First-principles data

Q: What does HSE06 give for hole carriers in xenotime terbium(III) phosphate?
A: The Seebeck coefficient (1e+18 cm⁻³ doping, 600 K) is 821 uV/K, the Seebeck coefficient (1e+19 cm⁻³ doping, 600 K) is 623 uV/K, the Seebeck coefficient (1e+20 cm⁻³ doping, 600 K) is 427 uV/K and the Seebeck coefficient (1e+21 cm⁻³ doping, 600 K) is 242 uV/K.

Q: What does r²SCAN with HSE06's shift give for amorphous Zn77In23 oxide (remark: a learned potential made the glass)?
A: The real part of the refractive index at 633 nm is 2.152.

Q: What does PBEsol give for K₂Hg₃Sn₂S₈ (space group Aea2, #41)?
A: The ΔEf is -0.54 eV atom⁻¹.

Task: estimate the r²SCAN+rVV10 result for Tl₄Ag₆S₅ (space group P31m, #157).
Answer: volume 24.5 Å^3/atom

Q: What does PET-OMat-S (machine-learned potential) give for Y₆AsPS₄ (space group C2/m, #12)?
A: The shear modulus (VRH average) is 46.25 GPa, the E_Hill is 117.7 GPa, the maximum zone-centre phonon frequency ω_max of the modelled cell is 291.2 cm-1, the Y₃AsS₂–Y₃PS₂ mixing energy (P3̄m1 endmembers as reference) is 1.156 meV atom⁻¹, the Voigt-Reuss-Hill Poisson ratio ν_VRH is 0.272 and the polycrystalline longitudinal elastic wave velocity vl is 5.532 km s⁻¹.

Task: estimate the r2SCAN result for BaSr₃Mg₈ (space group P3m1, #156).
Answer: volume 32.1 Å^3/atom

Task: estimate the r2SCAN result for La₄Sb₃O₄ (space group Amm2, #38).
Answer: distance between the nearest lanthanum and oxygen atoms 2.37 Å and nearest-neighbour Sb–Sb distance 2.81 Å

Q: What does r2SCAN give for EuSn (space group Cmcm, #63) (remark: without LO-TO splitting)?
A: The highest-frequency Γ mode without LO–TO splitting is 153 cm-1.

Task: estimate the PBEsol result for CaSiN2 (space group I-42d).
Answer: volume 11.9 Å^3/atom
When CaSiN2 (Pbca) is measured, the volume is 12.11 Å³/atom (150 K, diffraction).

Q: What does HSE06 give for Ti₄GaSiN₂ (space group P6̄m2, #187) (remark: doubtful: it includes the strain energy of another functional's geometry)?
A: The ΔEf is -1.29 eV atom⁻¹.

Task: estimate the r²SCAN+rVV10 result for beryllium telluride (BeTe) (space group R3̄m, #166).
Answer: maximum phonon wavenumber 515 cm-1, highest long-wavelength LO phonon frequency ωLO 488 cm-1, mean phonon frequency 256 cm-1, TD derived from the average phonon frequency 491 K, largest phonon band gap 193 cm-1 and energy of zero-point lattice vibrations 47.6 meV atom⁻¹

Q: What does r2SCAN give for YZr₂Zn₉ (space group R3̄m, #166)?
A: The ΔEf is -0.36 eV atom⁻¹.

Task: estimate the r²SCAN+SOC result for hole carriers in Sn₂GeF₈ (space group C2/m, #12).
Answer: maximum S²σ/τ at room temperature 19 ×10¹⁰ W/(m K² s), maximum S²σ/τ at 600 K 22 ×10¹⁰ W/(m K² s) and maximum S²σ/τ at 900 K 20 ×10¹⁰ W/(m K² s)

Task: estimate the r2SCAN result for Hf5In3 (space group P4/mmm).
Answer: modulus of rigidity (G) 48.2 GPa, modulus of elasticity 125 GPa, Poisson ratio (ν) 0.29, density 11.8 g/cc, bulk modulus −V(∂P/∂V) 101 GPa and universal anisotropy factor AU 2.4

Q: What does LAK give for Ni₂Pd₂Si (space group Cmmm, #65) (periodic 1/1 multilayer)?
A: The R(589 nm) is 57.23 %, the index of refraction n for 589 nm light is 2.582, the Im(ñ) at 589 nm is 3.364, the index of refraction n for 193 nm light is 1.274 and the Im(ñ) at 193 nm is 1.711.

Q: What does r2SCAN give for TaCu₃ (space group P6̄m2, #187)?
A: The ΔEf is 0.21 eV atom⁻¹.

Task: estimate the r2SCAN result for YAG (yttrium aluminium garnet).
Answer: −ΔE_rxn with H2O(s) 0.09 eV per molecule and first-step mass uptake from ice 21.2 %

Task: estimate the HSE06 result for interstitial oxygen in beta-trisilicon tetranitride (space group P6₃/m, #176).
Answer: net magnetic moment of the defect with charge +1 1 μB and net magnetic moment of the defect with charge 0 0 μB

Q: What does r²SCAN+D3(BJ)-ATM+SOC give for InGa₃P₃Sb (space group P3m1, #156)?
A: The ΔEf is -0.33 eV atom⁻¹.

Q: What does r²SCAN with HSE06 band edges give for Mn on Ni's site in BaNiO2 (space group Cmcm)?
A: The E_ZPL (electron capture, initial charge +1) is 1.42 eV.

Task: estimate the r2SCAN result for NbPt₆Al (space group P4/mmm, #123).
Answer: Nb 4d PDOS per atom integrated over occupied states 4.0, centre of gravity of the occupied Nb 4d states with respect to the Fermi energy -4.30 eV, Pt 5d PDOS per atom integrated over occupied states 8.9, centre of gravity of the occupied Pt 5d states with respect to the Fermi energy -4.06 eV, Al 3p PDOS per atom integrated over occupied states 2.1 and centre of gravity of the occupied Al 3p states with respect to the Fermi energy -5.26 eV

Q: What does r²SCAN+U give for Y₂Mn₂O₅ (space group I4/mmm, #139)?
A: The total magnetic moment per atom is 0.00 μB/atom.

Q: What does r²SCAN shifted to the HSE06 gap give for Sr2MgWO6 (space group Fm-3m)?
A: The direct optical absorption onset E_onset at 10 μm⁻¹ is 5.01 eV, the direct absorption coefficient at 589 nm is 0.00 per μm and the ideal solar cell efficiency for a 0.5 μm thick absorber with direct absorption only is 0.0 %.

Task: estimate the r²SCAN+rVV10 result for C9H16O5Si2 (space group C2/c).
Answer: effective mass of electrons 1.20 m_e

Task: estimate the r²SCAN+rVV10 result for PS₂ (space group C2, #5) (remark: without LO-TO splitting).
Answer: highest-frequency Γ mode without LO–TO splitting 499 cm-1

Q: What does r2SCAN give for YMg11In (space group C2/m)?
A: The volume is 23.4 Å^3/atom.

Task: estimate the r²SCAN+SOC result for Ra(HF₂)₂ (space group Fddd, #70).
Answer: energy separation of the spin-split valence bands 0.00 meV, valence-band spin-splitting constant 0.00 eV Å, conduction-electron spin splitting 0.00 meV and conduction-band spin-splitting constant α 0.00 eV Å

Task: estimate the r2SCAN result for InAlGeS (space group I2₁2₁2₁, #24).
Answer: bulk modulus B0 58 GPa

Q: What does G0W0 with spin-orbit coupling give for Cd₂GaAlAs₂S₂ (space group P2₁, #4)?
A: The theoretical band gap Eg is 2.12 eV.

Task: estimate the r²SCAN+U result for ZnWF₆ (space group R3̄, #148).
Answer: magnetic polarization J 0.22 T

Q: What does PET-MAD-S 1.6 (machine-learned potential) give for AgHg2InSe4 (space group Ama2)?
A: The shear modulus (VRH average) is 11.46 GPa, the E_Hill is 31.78 GPa, the maximum zone-centre phonon frequency ω_max of the modelled cell is 211.8 cm-1, the energy difference ΔE with respect to the I4̄2m ordered configuration is 6.040 meV atom⁻¹, the Voigt-Reuss-Hill Poisson ratio ν_VRH is 0.387 and the polycrystalline longitudinal elastic wave velocity vl is 3.032 km s⁻¹.

Q: What does r²SCAN+rVV10 give for BaAg₂RuCl₈ (space group P1̄, #2)?
A: The energy above the convex hull is 47 meV atom⁻¹, the cohesive energy per atom is 3.42 eV atom⁻¹ and the density is 4.26 g/cc.